Simulation summary

At the r2SCAN level, CsH₈LaN₄ in Cc shows an effective electron mass at 6° to the a direction of 0.50 mₑ and an effective electron mass m*e (⊥ to that direction) of 0.49 mₑ. According to r2SCAN, Ge₄IrNi₃(111) in Pm (NM calculation) has a surface energy per unit area of 1.47 J m-2. At the vdW-DF2 level, L12 NbRh₃ shows a G_iso of 116 GPa, an orientation-averaged Young's modulus of 291 GPa, a polycrystalline Poisson's ratio ν of 0.260, a C11 of 318 GPa, a C12 of 144 GPa and a C13 of 144 GPa. According to r2SCAN, substitutional Sb on the S site (Sb_S) (site 1 of 2) in HgS₄Te₂Zn₅ in R3 (1 of 8 replaced) has a ΔE_sub of 2.41 eV. According to HSE06 with spin–orbit coupling, In0.0625Al0.9375As/Al0.875Ga0.125As on AlP0.75Sb0.25(110) has a CBO (Al₀.₈₇₅Ga₀.₁₂₅As − In₀.₀₆₂₅Al₀.₉₃₇₅As) of 0.059 eV, a VBO (In₀.₀₆₂₅Al₀.₉₃₇₅As − Al₀.₈₇₅Ga₀.₁₂₅As) of 0.007 eV, a theoretical Eg(In₀.₀₆₂₅Al₀.₉₃₇₅As) of 1.871 eV and a theoretical Eg(Al₀.₈₇₅Ga₀.₁₂₅As) of 1.937 eV. According to r2SCAN, an isolated Co solute atom in AlB₂Fe₂ MAB phase (remark: it replaces Fe) has a dissolution enthalpy under solute-saturated conditions of 0.14 eV, a volume change of 0.6 Å³ per solute atom and a solute magnetic moment of 1.0 μB. According to r2SCAN+rVV10 with HSE06 band edges, a cubic BaZrO₃(100)/cubic Ge(100) stack has a VBO (BaZrO₃ − Ge) of -3.84 eV and a CBO (BaZrO₃ − Ge) of 0.171 eV. According to r2SCAN+U shifted to the HSE06 gap, CeCm(PO₄)₂ in I4̄m2 has an ordinary index no at 589 nm (E ⊥ c) of 1.71 and a refractive index at 589 nm for light polarized along c of 1.78. At the r2SCAN level, magnesium tellurite (MgTeO₃) in Pnma shows a principal component of the electric field gradient at the magnesium site of 1.37 ×10²¹ V/m², an EFG asymmetry (Mg) of 0.16, a magnitude of e²qQ/h at the Mg site of 6.57 MHz, a maximum magnesium nuclear quadrupole resonance (NQR) frequency of 1.96 MHz, a principal component of the electric field gradient at the tellurium site of -43.0 ×10²¹ V/m² and an EFG asymmetry (Te) of 0.24. According to r2SCAN, AgCr₄GaS₈ in F4̄3m has a chromium 3d band centre (filled states only, valence band top at zero) of -2.06 eV, a n(S 3p) per atom summed over filled states of 4.7 and a sulfur 3p band centre (filled states only, valence band top at zero) of -3.09 eV. At the r2SCAN+rVV10 level, In₂S₅ in C2/m shows a bulk modulus K of 23 GPa. At the r2SCAN+rVV10 level, CsO₂PS in P1̄ (calculated at 300 K) shows a phonon frequency below which 50% of the heat is carried for a grain size of 100 nm of 22 cm^-1. According to r2SCAN+DMFT at 600 K with a fixed double counting, CoLa₂N₂ in I4/mmm (double counting: fixed, bands: r2scan, kelvin: 600) has a share of the density of states projected onto magnetic ions at the poorer gap edge in dynamical mean-field theory (0 if there is no gap or a wide band sets it) of 0.00 %. According to r2SCAN, Ca₂O₇Ru₂ in Ima2 has a maximum atomic magnetic moment μ_max of 1.49 μB, a saturation magnetisation μ_0M_s of 0.00 T and an energy gain of the FM state over the most stable alternative spin configuration of -124.8 meV per magnetic atom. According to r2SCAN, Al₂O₆Se in Pnnm (calculated at 300 K) has a phonon frequency below which 50% of the heat is carried of 109 cm^-1 and a phonon frequency below which 90% of the heat is carried of 256 cm^-1. At the r2SCAN level, Ge₃Nb₄V in I4/mcm shows a nearest-neighbour Ge–Ge distance of 2.51 Å, a nearest-neighbour V–V distance of 2.51 Å, a first-neighbor distance r(V–Ge) of 2.59 Å and a first-neighbor distance r(Nb–Ge) of 2.69 Å. At the r2SCAN level, Al₃InN₃Sb in Cm shows a ΔEf of -0.74 eV atom⁻¹. At the r2SCAN level, CuIrS₄Sn(100) in Imma (top layer S, then CuIrS₂, from the bulk band edges) shows an E_vac − E_CBM of 5.15 eV. According to r2SCAN, ZnAl2S4 in Fd-3m has a specific heat at constant volume at 298 K of 0.610 J g⁻¹ K⁻¹. As measured, unstrained Hf3Si2 (P4/mbm) has a = 6.988, c = 3.675 Å (X-ray diffraction). As measured, unstrained Hf3Si2 (U3Si2 type, P4/mbm) has a density of 10.92 g/cm³. At the r2SCAN level, Hf₃Si₂ in P4/mbm (biaxial ε∥ = -0.5%, (001) plane) shows a cell parameter a of 6.964 Å, a cell length c of 3.677 Å, a crystallographic density Dx of 11.02 g/cc, a mean nearest-neighbour (NN) spacing of 2.612 Å, a shortest Si nearest-neighbour distance of 2.435 Å and a longest Si–X distance (X = first-shell neighbor) of 2.788 Å. At the r2SCAN+rVV10 level, FrH₄K₃ in I4/mmm shows an energy above the convex hull of 42 meV atom⁻¹, a crystallographic density Dx of 2.80 g/cc and an E_form (SOC) of -0.249 eV atom⁻¹. According to r2SCAN, Pd₂V in Immm has a ΔEf of -0.31 eV atom⁻¹. According to r2SCAN+rVV10, amorphous Al56Si34Y10 oxide (remark: a learned potential made the glass) has a Cahill-Pohl minimum thermal conductivity at 300 K of 1.2 W/m-K, a glass-limit thermal conductivity from Cahill's formula for T ≫ ΘD of 1.5 W/m-K, a longitudinal sound velocity vl of 6.63 km/s and a shear wave velocity of 3.71 km/s. According to r2SCAN, Ba5Ru2O9(O2) in C2/c has an energy above the convex hull of 0.0 meV atom⁻¹, a crystal binding energy relative to isolated atoms of 5.27 eV atom⁻¹ and a crystallographic density Dx of 6.34 g/cc.